First-principles data

| formula | space group | case | method | cell volume per atom [A^3/atom] | experimental value |
|---|---|---|---|---|---|
| MgNi2Sb | #225 | - | r2SCAN+rVV10 | 14.1 | volume = 13.84 Å³/atom (diffraction) |
| GeTeS | I212121 | - | r2SCAN+rVV10 | 29.2 | - |
| Al2PSb | P3m1 | -4.5% biaxial strain in the (0001) plane | PBEsol | 23.0 | - |
| CaVHO2 | #140 | - | r2SCAN | 10.5 | - |